First-principles data

## Al5In(110) surface [P4/mmm], film thickness 10.4 Å
DFT-HSE06 results
work function: 4.19 eV

## BaFO4Ru(010) surface [P-1], O termination above O
DFT-r2SCAN results
work function: 5.93 eV

## Zr2W3Si [P4332], (110) surface
DFT-r2SCAN results
work function: 4.01 eV

## rock-salt SnAs [Fm-3m], (110) surface, ending in SnAs over SnAs
DFT-r2SCAN results
work function: 4.61 eV

## C2NZr8(110) surface [C2/m], Zr termination above Zr and Zr
DFT-r2SCAN results
work function: 3.25 eV

## Ge2NiYZn(100) surface [I-4m2], film thickness 8.0 Å
DFT-PBEsol results
work function: 4.06 eV

## Ir3Ti4W(213) surface [I4/mmm]
DFT-r2SCAN results
work function: 3.88 eV

## AuBi2Ca(100) surface [P4/nmm], film thickness 11.7 Å
r2SCAN-L results
work function: 3.76 eV

## ε-NNi3(20-21) surface, NM calculation
DFT-r2SCAN results
work function: 4.67 eV

## CoGa3Hf3(100) surface [C2/m], film thickness 9.3 Å
DFT-r2SCAN results
work function: 3.88 eV

## Mn2FeGa3 [Cmce], (110) surface
DFT-r2SCAN results
work function: 4.37 eV

## PtSn4(001) surface [Ccce], 2 Sn termination above Pt
DFT-r2SCAN results
work function: 4.36 eV
experiment: PtSn4 (orthorhombic PtSn4, Ccce): work function = 4.7 eV (film, (010) face, photoemission secondary electron cut-off)

## CaAl3 [P63/mmc], (11-24) surface
DFT-r2SCAN results
work function: 3.58 eV

## P3Sn(0001) surface [R-3m], Sn termination above 3 P
DFT-r2SCAN results
work function: 4.68 eV

## Ti4MoBi [C2/m], (010) surface, 3.4 Å film
r2SCAN+SOC results
work function: 3.59 eV

## Ge5Ho2Rh3(021) surface [Ibam]
DFT-r2SCAN results
work function: 4.27 eV

## BaMg2PtAg [I4mm], (101) surface, ending in Ba over Mg
DFT-r2SCAN results
work function: 2.09 eV

## Ta2MoFe [Fm-3m], (331) surface
DFT-r2SCAN results
work function: 4.34 eV

## B6CrSc2(100) surface [Pbam], B termination above a half layer of B and Sc
DFT-r2SCAN results
work function: 4.41 eV

## NbS5TeW2 [Cm], isolated sheet, layer number N = 1
r2SCAN+D3(BJ) results
remark: doubtful
work function: 5.34 eV

## B3CoV(131) surface [Cmcm], NM calculation
DFT-r2SCAN results
work function: 4.90 eV

## sigma-Ta2Al [P42/mnm], (001) surface, ending in 4 Ta over Ta6Al5
DFT-r2SCAN results
work function: 3.58 eV

## YCu2 [Imma], (001) surface, ending in 2 Cu over Y
DFT-r2SCAN results
work function: 3.95 eV

## CrFe2(02-21) surface [P-3m1]
DFT-r2SCAN results
work function: 4.03 eV

## SrScAs [P4/nmm], (100) surface, 10.6 Å film
DFT-PBEsol results
work function: 3.21 eV

## ordered Ta1.5Nb1.5Sn(10-11) surface [R32]
DFT-r2SCAN results
work function: 3.87 eV

## ZrFeSb [P63mc], (11-20) surface, 10.8 Å film
DFT (LDA) results
remark: doubtful
work function: 4.35 eV

## BIr6Zr2(100) surface [Fm-3m], Ir4B termination above Zr2Ir2
DFT-r2SCAN results
work function: 5.23 eV

## LaRu2GeP [I4mm], (001) surface, ending in La over P
DFT-r2SCAN results
work function: 2.55 eV

## GeIn2Sr3(021) surface [Cmcm], In termination above Sr and In
DFT-r2SCAN results
work function: 3.19 eV

## NiSc3Te2Y3(11-20) surface [P-62m], Sc termination above 2 Y and NiTe2
DFT-r2SCAN results
work function: 3.32 eV

## GeInNi(110) surface [F-43m], film thickness 8.4 Å
DFT (LDA) results
work function: 4.68 eV